Computed values

| formula | observed | method | ΔEf [eV atom⁻¹] |
|---|---|---|---|
| CrB-type NiPr | formation enthalpy -56.19 kJ/mol, or -0.2912 eV/atom (powder, high-temperature direct synthesis calorimetry) | r²SCAN | -0.24 |